First-principles data

CsRu<sub>2</sub>P<sub>2</sub> in No. 139 by r2SCAN → modulus of rigidity (G) 35 GPa, modulus of elasticity 87 GPa
LuTa<sub>2</sub>N<sub>2</sub> in No. 166 by r2SCAN → modulus of rigidity (G) 128 GPa, modulus of elasticity 330 GPa
Cs8I6Pd in P4/mmm by r2SCAN+rVV10 → modulus of rigidity (G) 5 GPa, modulus of elasticity 14 GPa
Fe<sub>2</sub>MnGe in No. 123 by r2SCAN → modulus of rigidity (G) 78.8 GPa, modulus of elasticity 204 GPa, Poisson ratio 0.30, crystallographic density D<sub>x</sub> 8.09 g/cm³, bulk modulus B 166 GPa, elastic anisotropy (universal index) 1.3
C20H22Mo2N2O8 in P-1 by r2SCAN+rVV10 → modulus of rigidity (G) 7.7 GPa, modulus of elasticity 19.5 GPa, Poisson ratio 0.26, crystallographic density D<sub>x</sub> 1.97 g/cm³, bulk modulus B 12.8 GPa, elastic anisotropy (universal index) 3.9
Co3V2O8 in Cmc21 by r2SCAN+U → modulus of rigidity (G) 59.9 GPa, modulus of elasticity 156 GPa, Poisson ratio 0.30, crystallographic density D<sub>x</sub> 4.69 g/cm³, bulk modulus B 131 GPa, elastic anisotropy (universal index) 0.04; vs observed: Co3V2O8 (Cmce): bulk modulus 122 GPa (powder, high-pressure X-ray diffraction to 9.3 GPa); Co3V2O8 (orthorhombic, Cmce): density 4.7 g/cm³
Mg<sub>2</sub>Ir<sub>2</sub>Ge in No. 15 by r2SCAN → modulus of rigidity (G) 44 GPa, modulus of elasticity 117 GPa
Sc4Bi2N in I4/mmm by r2SCAN → modulus of rigidity (G) 39.2 GPa, modulus of elasticity 101 GPa, Poisson ratio 0.29, crystallographic density D<sub>x</sub> 6.86 g/cm³, bulk modulus B 78.2 GPa, elastic anisotropy (universal index) 1.2
Al<sub>2</sub>WO<sub>6</sub> in No. 136 by r2SCAN+rVV10 → modulus of rigidity (G) 144 GPa, modulus of elasticity 362 GPa
Mg<sub>2</sub>PbAs<sub>2</sub> in No. 164 by r2SCAN+rVV10 → modulus of rigidity (G) 36 GPa, modulus of elasticity 90 GPa
ordered InSb<sub>0.125</sub>As<sub>0.875</sub> in No. 216 by r2SCAN+rVV10 → modulus of rigidity (G) 27.2 GPa, modulus of elasticity 70.5 GPa, Poisson ratio 0.30, crystallographic density D<sub>x</sub> 5.62 g/cm³, bulk modulus B 57.6 GPa, elastic anisotropy (universal index) 0.68
Ag3Al in P63/mmc by r2SCAN → modulus of rigidity (G) 25 GPa, modulus of elasticity 71 GPa
MnTaNbO<sub>6</sub> in No. 18 by r2SCAN+U → modulus of rigidity (G) 67 GPa, modulus of elasticity 176 GPa
Zr<sub>4</sub>RuCu in No. 65 by r2SCAN → modulus of rigidity (G) 55.4 GPa, modulus of elasticity 146 GPa, Poisson ratio 0.31, crystallographic density D<sub>x</sub> 7.64 g/cm³, bulk modulus B 131 GPa, elastic anisotropy (universal index) 0.13
VCoAl<sub>5</sub> in No. 123 by r2SCAN → modulus of rigidity (G) 85.2 GPa, modulus of elasticity 206 GPa, Poisson ratio 0.21, crystallographic density D<sub>x</sub> 3.92 g/cm³, bulk modulus B 117 GPa, elastic anisotropy (universal index) 0.09
MgAl<sub>5</sub> in No. 194 by r2SCAN → modulus of rigidity (G) 39 GPa, modulus of elasticity 101 GPa
Ti<sub>3</sub>TaNb in No. 12 by r2SCAN → modulus of rigidity (G) 35.3 GPa, modulus of elasticity 97.2 GPa, Poisson ratio 0.38, crystallographic density D<sub>x</sub> 7.87 g/cm³, bulk modulus B 129 GPa, elastic anisotropy (universal index) 0.74
silicon monosulfide (SiS) in No. 62 by r2SCAN+D4 → modulus of rigidity (G) 21 GPa, modulus of elasticity 52 GPa
ordered Ta<sub>0.5</sub>Nb<sub>0.5</sub>Ru in No. 123 by r2SCAN → modulus of rigidity (G) 89.2 GPa, modulus of elasticity 239 GPa, Poisson ratio 0.34, crystallographic density D<sub>x</sub> 12.5 g/cm³, bulk modulus B 248 GPa, elastic anisotropy (universal index) 0.37
HgCd<sub>2</sub>S<sub>3</sub> in No. 36 by r2SCAN+rVV10 → modulus of rigidity (G) 14.9 GPa, modulus of elasticity 41.5 GPa, Poisson ratio 0.39, crystallographic density D<sub>x</sub> 5.72 g/cm³, bulk modulus B 62.4 GPa, elastic anisotropy (universal index) 0.23
RbSc<sub>3</sub>Te<sub>5</sub> in No. 12 by r2SCAN+rVV10 → modulus of rigidity (G) 20 GPa, modulus of elasticity 49 GPa
YCuSnS3 in P21/m by r2SCAN → modulus of rigidity (G) 22.8 GPa, modulus of elasticity 58.2 GPa, Poisson ratio 0.28, crystallographic density D<sub>x</sub> 4.60 g/cm³, bulk modulus B 43.2 GPa, elastic anisotropy (universal index) 1.6
triclinic tungstic oxide by r2SCAN → modulus of rigidity (G) 43.2 GPa, modulus of elasticity 96.6 GPa, Poisson ratio 0.12, crystallographic density D<sub>x</sub> 7.19 g/cm³, bulk modulus B 32.7 GPa, elastic anisotropy (universal index) 1.9; vs observed: density 7.16 g/cm³ (triclinic); WO3 (P21/c): bulk modulus 27 GPa
ScMgB<sub>4</sub> in No. 191 by r2SCAN → modulus of rigidity (G) 146 GPa, modulus of elasticity 340 GPa, Poisson ratio 0.17, crystallographic density D<sub>x</sub> 3.17 g/cm³, bulk modulus B 168 GPa, elastic anisotropy (universal index) 1.1
Ag3BiTe3 in R-3 by r2SCAN → modulus of rigidity (G) 14 GPa, modulus of elasticity 38 GPa
Mg<sub>4</sub>RhIn<sub>3</sub> in No. 123 by r2SCAN → modulus of rigidity (G) 19.9 GPa, modulus of elasticity 53.6 GPa, Poisson ratio 0.34, crystallographic density D<sub>x</sub> 5.52 g/cm³, bulk modulus B 55.5 GPa, elastic anisotropy (universal index) 2.0
Sc8CN3 in R-3m by r2SCAN → modulus of rigidity (G) 60.8 GPa, modulus of elasticity 152 GPa, Poisson ratio 0.25, crystallographic density D<sub>x</sub> 3.50 g/cm³, bulk modulus B 101 GPa, elastic anisotropy (universal index) 1.7
Cr<sub>2</sub>Pt<sub>9</sub>Ga in No. 123 by r2SCAN → modulus of rigidity (G) 85.1 GPa, modulus of elasticity 228 GPa, Poisson ratio 0.34, crystallographic density D<sub>x</sub> 18 g/cm³, bulk modulus B 238 GPa, elastic anisotropy (universal index) 0.15
Pr<sub>3</sub>OsO<sub>7</sub> in No. 63 by r2SCAN → modulus of rigidity (G) 71.5 GPa, modulus of elasticity 183 GPa, Poisson ratio 0.28, crystallographic density D<sub>x</sub> 7.63 g/cm³, bulk modulus B 129 GPa, elastic anisotropy (universal index) 0.46
Sr2Ca2Pd3 in C2/m by r2SCAN → modulus of rigidity (G) 13.5 GPa, modulus of elasticity 36.0 GPa, Poisson ratio 0.33, crystallographic density D<sub>x</sub> 5.05 g/cm³, bulk modulus B 30.6 GPa, elastic anisotropy (universal index) 3.5
Ca<sub>3</sub>Cu<sub>2</sub>Al<sub>7</sub> in No. 166 by r2SCAN → modulus of rigidity (G) 53 GPa, modulus of elasticity 128 GPa
ErTl in Pm-3m by r2SCAN → modulus of rigidity (G) 19.2 GPa, modulus of elasticity 52.4 GPa, Poisson ratio 0.36, crystallographic density D<sub>x</sub> 11.8 g/cm³, bulk modulus B 63.8 GPa, elastic anisotropy (universal index) 3.1